Simulation summary

Crystal, Space group, Case, Functional, Remark, Result, expt.
Hf2Ga, I4/mcm, "(100) surface, ending in half a plane of Ga over Hf", r²SCAN, -, tensile surface stress averaged over directions 2.6 N/m, -
CrP2S7, C2, -, r²SCAN+rVV10, -, net magnetic moment 0.20 μB per atom, -
In3Al2P3As2, Imm2, -, GGA-PBEsol, -, lowest optical phonon at the zone centre (negative if imaginary) 49.96 cm⁻¹, -
BiSbSe3, Pnma, temperature: 300 K, r²SCAN+rVV10, -, lattice thermal conductivity within one 100 nm grain (a) 0.63 W/(m K); lattice thermal conductivity within one 100 nm grain (b) 1.7 W/(m K); lattice thermal conductivity within one 100 nm grain (c) 0.32 W/(m K), -
monoclinic HfO2, -, F–Zr defect pair (F_i–Zr_Hf), PBE0, Zr_Hf–F_i can rearrange into a lower defect; F_i can rearrange into a lower defect, binding energy (positive if they attract) (Zr_Hf(0) + F_i(-1) → Zr_Hf–F_i(-1)) 0.06 eV, -
Na8UO6, R-3, temperature: 300 K, r²SCAN+rVV10, -, frequency below which heat is carried (50%) 47 cm-1; frequency below which heat is carried (90%) 86 cm-1, -
Co2SbAs, Pmma, -, r²SCAN, -, states at Fermi level with spin-orbit coupling 0.48 per eV per atom, -
V2O5, Pnma, -, r²SCAN+rVV10, -, computed band gap 1.75 eV, "V2O5 (orthorhombic layered (Pmmn)): optical gap 2.3 eV (single crystal, 300 K, transmission EELS)"
Cs2PuBr2Cl4, I4/mmm, -, r²SCAN+U, -, energy above hull 3 meV/atom; density 4.20 g/cm³, -
pyrochlore Sc2Si2O7, Fd-3m, "Sc vacancy, in the growth that favours it most", r²SCAN with HSE06 band edges, -, formation energy with Fermi level in mid gap -0.12 eV, -
CaNiIn2O5, C2/m, -, r²SCAN+U, -, computed band gap 2.16 eV, -
Ti2ZnSn, P4/mmm, -, HSEsol, -, volume 16.6 Å³ per atom, -
Ca2MgPtO6, P2_1/c, -, r²SCAN, -, shear modulus 68.8 GPa; Young's modulus 178 GPa; Poisson ratio 0.29; density 5.70 g/cm³; hydrostatic bulk modulus 145 GPa; universal anisotropy index 0.10, -
Ca2Nb2O7, P-1, -, r²SCAN, -, electron mass (at 17° from [1−10]) 9.3 m_e; electron mass (at 20° from b) 11 m_e; electron mass (at 7° from c) 32 m_e, -
Na4Ni3MnO8, C2/m, -, r²SCAN+U, -, site moments (Mn) 2.67 μB, -
RbTl3U2S6, C2/m, -, r²SCAN+rVV10 shifted to the HSE06 gap, -, refractive index at 589 nm (at 13° from c) 2.57; refractive index at 589 nm (at 25° from a) 2.71; refractive index at 589 nm (along b) 2.71, -
MgB2C2, Cmce, at 300 K, r²SCAN, -, frequency below which heat is carried (50%) 263 cm-1; frequency below which heat is carried (90%) 725 cm-1, -
Sr(OH)2, Pnma, Na substitutional on Sr (Na_Sr), r²SCAN with HSE06 band edges, further charges may be stable, zero phonon line (electron capture at charge 0) 4.16 eV; relaxation energy (electron capture at charge 0) 1.78 eV; mean phonon energy (electron capture at charge 0) 104 meV; lower bound on the Huang Rhys factor (electron capture at charge 0) 17.2; classical barrier to nonradiative capture (electron capture at charge 0) 0.79 eV; emission peak if radiative (electron capture at charge 0) 2.37 eV, -
BaLa4Si3O13, P-3, (0001) face, r²SCAN, -, surface ionization energy 5.06 eV, -
CaVF4, I4_1md, -, r²SCAN+U, -, rms displacement along one axis at 0 K (Ca) 0.049 Å; rms displacement along one axis at 0 K (V) 0.043 Å; rms displacement along one axis at 0 K (F) 0.067 Å, -
Y4Rh3, I-43d, -, r²SCAN, -, volume 22.5 Å³ per atom, -
Bi2OS2 (001) [P4/nmm]/CuScO2 (11-20) [P6_3/mmc] interface, -, -, r²SCAN+rVV10, -, work of separation 0.83 J/m²; shortest distance across 2.67 Å; interface dipole 0.49 eV, -
Hf3GeO8, P-43m, Cr substitutional on Hf (Cr_Hf), r²SCAN with HSE06 band edges, -, unpaired electrons (charge +2) 0.00; unpaired electrons (charge +1) 1; unpaired electrons (charge 0) 2; unpaired electrons (charge -1) 3; unpaired electrons (charge -2) 4; unpaired electrons (charge -4) 4, -
CClP, I4mm, at 1.5 GPa, HSE06+D3, -, computed band gap 3.76 eV, -